First-principles data

DFT-PBEsol run on Ag2CdSiSe4 (I-42m) finished: electron effective mass = 0.06 m_e
vdW-DF3-opt2 run on Ca2HfO4 (I4/mmm) finished: electron effective mass = 0.47 m_e
DFT-r2SCAN run on Ca2GeS4 (P2_1/m) finished: electron effective mass = 0.73 m_e
AM05 run on CaSiAs2 (I-42d) finished: electron effective mass = 0.47 m_e
DFT-r2SCAN run on Ba3PbTa2O9 (P-3m1) finished: electron effective mass = 1.53 m_e
rev-vdW-DF2 run on C2N2 (Pbca), external pressure of 1 GPa finished: electron effective mass = 2.04 m_e
DFT-r2SCAN run on Sr(N3)2 (Fddd) finished: electron effective mass = 0.85 m_e
r2SCAN+rVV10 run on C5H10N2S5 (P-1) finished: electron effective mass = 3.10 m_e
optB86b-vdW+U+SOC run on Yb2CN2Cl2 (C2/m) finished: electron effective mass = 1.01 m_e
DFT-r2SCAN run on Bi2W2O9 (Pbcn) finished: electron effective mass = 1.60 m_e
HLE16 run on Sr3In2O6 (I4/mmm), biaxially strained by +1.5% in the (001) plane, cell otherwise fixed finished: electron effective mass = 0.39 m_e
DFT-r2SCAN run on LiCaSb (P4/nmm) finished: electron effective mass = 0.22 m_e
GAM run on AsSeCl (P6_3mc) finished: electron effective mass = 0.31 m_e
DFT-r2SCAN run on AgCrS2 (P6_3/mmc) finished: electron effective mass = 0.66 m_e
r2SCAN+D3(BJ) run on Mg2GeO4 (Fd-3m), at 10 GPa finished: electron effective mass = 0.37 m_e
rev-vdW-DF2 run on O (P4_2/mnm) finished: electron effective mass = 1.80 m_e
r2SCAN+rVV10 run on AmSn3I8 (P3m1) finished: electron effective mass = 0.40 m_e
DFT-r2SCAN run on PbAl2O4 (Ama2) finished: electron effective mass = 1.00 m_e
DFT-r2SCAN run on ZnSb2O6 (C2/m), external pressure of 20 GPa finished: electron effective mass = 0.28 m_e
r2SCAN+U+rVV10 run on Mg2VCl6 (C2/m) finished: electron effective mass = 6.10 m_e
DFT-r2SCAN run on CsNaTiO3 (Cmcm) finished: electron effective mass = 2.10 m_e
DFT-r2SCAN run on RbNa2PO4 (I-42m) finished: electron effective mass = 0.49 m_e
r2SCAN+U run on LaMo(PO4)2 (P-3m1) finished: electron effective mass = 24.00 m_e
r2SCAN+U run on YFePoO6 (P-31c) finished: electron effective mass = 1.10 m_e
r2SCAN+rVV10 run on BaPb5S6 (C2/m) finished: electron effective mass = 0.25 m_e
TM run on CdGeN2 (I-42d) finished: electron effective mass = 0.12 m_e
r2SCAN+rVV10 run on alpha-KrF2 (I4/mmm) finished: electron effective mass = 1.20 m_e
DFT-r2SCAN run on Ag2S (Cmcm) finished: electron effective mass = 0.29 m_e [expt.: Ag2S (P21/c): electron mass 0.45 m_e]
DFT-HSE06 run on GeBi2Sb2Se7 (P-3m1) finished: electron effective mass = 0.16 m_e
DFT-r2SCAN run on Tl2HgSiF6 (C2/m) finished: electron effective mass = 0.62 m_e
r2SCAN+rVV10 run on TiHfS3Se (P3m1) (remark: doubtful: the gap is so narrow that the bands may be inverted) finished: electron effective mass = 0.74 m_e
r2SCAN+rVV10 run on Ag2CdP2S6 (C2/c) finished: electron effective mass = 0.30 m_e